First-principles data

1. Al5P2As3 (R3m), (11-20) surface, 4.0 Å film: rSCAN theoretical bandgap energy 2.38 eV
2. KMgAs (P4/nmm, no. 129): HSE06 ΔH_f -0.78 eV/atom
3. α-elemental tin, biaxially strained by -3% in the (001) plane: PBEsol (remark: without LO-TO splitting) top zone-centre optical mode 192 cm⁻¹ [measured: Sn (alpha (diamond cubic), Fd-3m): highest zone-centre phonon 196.7 cm⁻¹ (film, 300 K, Raman mapping)]
4. La3BS6 (Cmc21, no. 36): r2SCAN, of the electrons alone, at long wavelengths refractive index (RI) 2.428, optical anisotropy Δn 0.085
5. KAg2TaSe4 (Ama2, no. 40): r2SCAN clamped-ion permittivity ε_∞ computed with the r2SCAN functional 5.00
6. NaSbN2 (R-3m, no. 166): r2SCAN V/N 12.6 Å³/atom
7. NbOF3 (Cmcm): r2SCAN ε_∞ 3.42
8. CoAuSe4 (010) (P21/c, no. 14), t_film = 12.0 Å: RPBE total magnetic moment per atom 0.12 Bohr magnetons per atom
9. ZrSnS4 (I-4, no. 82): GLLB-SC theoretical bandgap energy 2.82 eV
10. rutile HfO2 (P42/mnm), +3% uniaxial strain along [110], other dimensions held: HSE06@PBE theoretical direct band gap 5.719 eV [measured: unstrained HfO2 (phase not stated): smallest direct gap 5.9 eV]
11. Ge2Sc2SeTe4 (010) (Cm, no. 8), t_film = 5.8 Å: WC (remark: doubtful: it includes the strain energy of another functional's geometry) specific surface energy 0.24 J m-2
12. NaLaTc2O6 (Pmn21, no. 31): r2SCAN+rVV10 largest site-resolved magnetic moment 1.47 Bohr magnetons, magnetisation μ_0M 0.00 T, energy by which FM order is favored over the best competing order -309 meV per magnetic atom
13. silicon (dopant: gallium, concentration: 10^19.85 atoms/cm³, growth temperature: 900 °C): VASP (PBEsol with hybrid band edges) log₁₀ of the free-hole density n_h in cm⁻³ 19.85, acceptor energy level 0.0431 eV, μ − μ_sat 0.179 eV
14. Y3Tc (Pnma): a learned potential, quasi-harmonic to first order, on a structure that the potential relaxed and DFT didn't α_c (300 K, MLIP) -1.6 ppm/°C
15. Cs2MoO2S2 (C2/c): r2SCAN+rVV10 (remark: without LO-TO splitting) top zone-centre optical mode 887 cm⁻¹
16. monoclinic indium(II) selenide (C2/m, no. 12), 2D sheet, 3-layer stack: PET-OMAD-S+D3(BJ) (machine-learned potential) cleavage energy 0.89 J m-2
17. ScMo2GaB4 (P-6m2, no. 187): anisotropic Eliashberg theory in PBEsol anisotropic Eliashberg T_c 0.0 K
18. HfZrSeS5 (Pm, no. 6): HSE06+D3 ΔH_f -1.40 eV/atom
19. KTi2F7 (Amm2, no. 38): r2SCAN+U mass per unit volume 3.62 g/cm^3
20. antifluorite Li2Te (Fm-3m), +2.4% uniaxial strain along [111]: mBJ directionally averaged hole effective mass (harmonic mean) 0.594 m_0
21. WC-type niobium(III) nitride, -1% strain applied along the [11-20] axis: r2SCAN DOS near E_F (about ±0.2 eV) 0.081 states/eV per atom, elastic strain energy 1.786 meV per atom, stress along the uniaxial loading direction (positive for tension) -5.351 GPa
22. Na2BeCoO4 (Pc, no. 7): r2SCAN mass per unit volume 3.19 g/cm^3, ΔE vs. competing phases 62 meV per atom, cohesive energy 4.54 eV/atom
23. Y2Si (R-3m): r2SCAN DOS near E_F (about ±0.2 eV) 0.880 states/eV per atom, average v_F 2.749 10⁵ m/s, directionally averaged bare plasma frequency 2.684 eV, basal-plane Drude plasma energy ħω_p 2.583 eV, bare c-axis plasma frequency ω_p,c 2.874 eV, (ρλ)_avg over directions 25.24 10⁻¹⁶ Ω m²
24. LuPtAl2 (Cmcm): PBEsol mass per unit volume 9.82 g/cm^3, electronic density of states at the Fermi level N(E_F) 0.36 per eV per atom
25. K2CoPd2S4 (Fmmm, no. 69): r2SCAN V/N 22.9 Å³/atom
26. Fe2OF4 (Cc): r2SCAN+U mass per unit volume 4.27 g/cm^3, ΔE vs. competing phases 30 meV per atom
27. Ga2AlNAs2 (I-4m2, no. 119), biaxially strained by +1% in the (001) plane: PBEsol lattice parameter a 3.781 Å, unit cell dimension c 15.60 Å, mass per unit volume 4.920 g/cm^3, average nearest-neighbor distance ⟨d_NN⟩ 2.255 Å, d_min(Al–first shell) 2.405 Å, longest Al–X distance (X = first-shell neighbor) 2.405 Å
28. LiCuAl (Pnma), wavelength: 633, thickness: 10: r2SCAN C*_ab 7, solar absorptance of a flat surface 31 %, daylight transmittance at a film thickness of 10 nm 28 %, photon-energy span of the hyperbolic band 0.00 eV, absolute reflectance anisotropy between polarizations at 633 nm 16 points, mean absorption cross section per unit volume of a small sphere in water at wavelengths from 400 to 700 nm 16.0 μm² per μm³
29. CuXeI (P4/nmm, no. 129): DD-r2SCANH with spin-orbit coupling theoretical bandgap energy 4.60 eV
30. MnCr2O6 (P-1, no. 2), element: Cr: PBEsol+U+V average Hubbard interaction ⟨U⟩ by the linear-response (LR) method 7.76 eV, mean extended Hubbard parameter V for metal–ligand pairs (linear response) 1.52 eV, fraction of d character at the top of the valence band in PBEsol+U+V 10 %
31. Cr5MnAs2 (P-4m2): PBE total magnetic moment per atom 0.09 Bohr magnetons per atom
32. chalcopyrite zinc silicon diarsenide (I-42d, no. 122): a calculation of effective masses (r2SCAN on HSE06's structure, without spin-orbit coupling) smallest principal effective mass of holes 0.27 m_0, highest hole effective mass in any crystal direction 0.41 m_0, VB1–VB2 splitting at the VBM 0.15 eV, smallest vertical gap to the next band up among states near the conduction band edge 0.16 eV, closest approach in energy of the top valence band to the next lower band around the VBM 0.08 eV, magnitude of the exchange splitting of the conduction band edge 0.00 eV